trigonal RhSrSbO6 (P312, no. 149) was studied in r2SCAN, where its ΔE to next VB (same spin) equals 0.52 eV.
Within HSE06, trigonal AlGaInN3 (P3m1, no. 156) (at a pressure of 2.5 GPa) is found to have a calculated bandgap energy of 2.00 eV.
Within r2SCAN+U, tetragonal NiSb2O4 (P42/mbc, no. 135) (T/K = 600) is found to have a lattice thermal conductivity along the a axis within a single 100 nm grain of 1.3 W/(m·K), a phonon thermal conductivity in the b direction inside one 100 nm grain of 1.3 W/(m·K) and a κL ∥ c (within one 100 nm grain) of 1.7 W/(m·K).
Within r2SCAN+rVV10, trigonal Ac2GeCl2 (P-3m1, no. 164) is found to have an energy above the convex hull of 0.0 meV/atom, an E_coh of 4.89 eV per atom, a calculated density of 6.32 g/cm3 and a ΔEf with SOC of -2.010 eV per atom.
Within HSEsol, orthorhombic Rh2Si(010) (Pnma, no. 62) (film 7.8 angstroms in thickness) is found to have a work function of 4.96 eV.
cubic Ni3ScB (Pm-3m, no. 221) (double counting: fixed, bands: r2scan, kelvin: 600) was studied in r2SCAN+DMFT at 600 K with a fixed double counting, where its proportion of states on the magnetic ions at the poorer edge of the DMFT band gap, defined as 0 if the gap is absent or set by a broad band equals 0.00 %.
Within r2SCAN, hexagonal InHf4C2Sb(11-20) (P-6m2, no. 187) (film 8.3 angstroms in thickness) is found to have an average nearest-neighbor distance of 2.390 Å, a vertical distance between the film's topmost and bottommost nuclei of 7.809 Å and a closest atom–atom distance of 2.137 Å.
The Sc 2p3/2 core level of orthorhombic scandium monogermanide (Cmcm, no. 63) was studied in HSE06, where its binding energy EB (EF = 0) equals 398.21 eV.
Ca3Pd3Al (Cmcm) was studied in r2SCAN, where its E_hull (compound itself excluded from the hull) equals 16 meV/atom and its electronic DOS g(EF) equals 0.45 per eV per atom.
Within r2SCAN, Dy2AlGe2 (P4/mbm) is found to have a Vzz at the Al nucleus of -1.28 ×10²¹ V/m², an Al quadrupolar asymmetry parameter ηQ of 0.00, an Al NQCC (absolute value) of 4.53 MHz, a highest-frequency Al NQR line of 1.36 MHz, a Vzz at the Ge nucleus of -10.7 ×10²¹ V/m² and a Ge quadrupolar asymmetry parameter ηQ of 0.42.
Within r2SCAN, tetragonal Cr2Ba2OSe2F2 (I4/mmm, no. 139) is found to have a n(Ba 5p) per atom summed over filled states of 5.9, a centre of gravity of the occupied Ba 5p states with respect to the Fermi energy of -13.53 eV, a n(Cr 3d) per atom summed over filled states of 4.6, a centre of gravity of the occupied Cr 3d states with respect to the Fermi energy of -2.35 eV, a n(O 2p) per atom summed over filled states of 5.1 and a centre of gravity of the occupied O 2p states with respect to the Fermi energy of -5.44 eV.
monoclinic SmNd2Na3Te6 (C2/m, no. 12) was studied in r2SCAN+rVV10 (remark: 4f levels left out), where its energy above the convex hull equals 0.0 meV/atom, its calculated density equals 5.41 g/cm3 and its ΔEf with SOC equals -1.565 eV per atom.
Ta on Si's site in amorphous SiO2 (mean over sites) was studied in HSE06 (remark: this method failed its lab check; a learned potential made the glass; HSE06 spreads holes too much in silica), where its (+1/0) CTL above the VBM equals 4.64 eV, its (+1/0) CTL below the CBM equals 2.85 eV, its (0/−1) CTL above the VBM equals 6.06 eV and its (0/−1) CTL below the CBM equals 1.43 eV.
P63/mmc BN(0001) on P312 SrGeTeO6(11-22), fit 2 was studied in r2SCAN+rVV10, where its work of separation equals 0.269 J m⁻², its shortest distance across the interface equals 2.47 Å and its interface dipole (ID) equals -0.243 eV.
Within r2SCAN, rhombohedral lithium nitrate (R-3c, no. 167) is found to have a static dielectric constant ε0 of 6.8.
Within r2SCAN, cubic ZnZr7 (Fm-3m, no. 225) is found to have a plasma frequency of 3.86 eV, a Fermi-surface rms average of vF of 2.83 ×10⁵ m/s and a ρ0 × λ of 10.4 ×10⁻¹⁶ Ω m².
tetragonal VIr2Si (P4/mmm, no. 123) was studied in r2SCAN, where its ρλ product along the least favorable axis equals 16.9 ×10⁻¹⁶ Ω m².
Within r2SCAN, tetragonal CuLa2BaO5 (I4/mcm, no. 140) is found to have a calculated bandgap energy of 0.47 eV.
Fe5Co6Pb (Immm) was studied in MACE-MPA-0 (machine-learned potential), where its E_form equals 0.10 eV per atom.
Within HSE06, alpha-magnesium sesquicarbide (under biaxial strain of -1.2% in the (001) plane) is found to have a calculated min. direct gap of 3.737 eV, a strain-induced change in total energy of 2.400 meV/atom and a mean in-plane normal stress in the tension-positive convention of -2.493 GPa.
monoclinic TaCuO3 (C2/m, no. 12) was studied in HSE06, where its calculated direct gap Eg^dir equals 2.98 eV. In the lab, TaCuO3 (R-3c) shows a band gap of 2.23 eV (powder, diffuse reflectance).
tetragonal Bi8Pd3La4 (P-4m2, no. 115) was studied in r2SCAN+rVV10, where its average Bader charge of La equals 1.49 e, its average Bader charge of Pd equals -0.69 e and its average Bader charge of Bi equals -0.49 e.
Within r2SCAN, Sr3GeO5 (I4cm) is found to have an electron Fröhlich coupling constant of 2.75, a polaron binding energy for electrons of 135 meV, an electron-polaron mass m_pol of 0.72 mₑ and a mean longitudinal optical phonon energy of 47 meV.
Within r2SCAN+rVV10, monoclinic ZrRb2Te3 (P21/c, no. 14) is found to have a shear modulus G of 6.7 GPa, an E of 17.7 GPa, a Poisson's ratio of 0.32, a calculated density of 4.70 g/cm3, a bulk modulus under hydrostatic loading of 14.3 GPa and an AU of 3.9.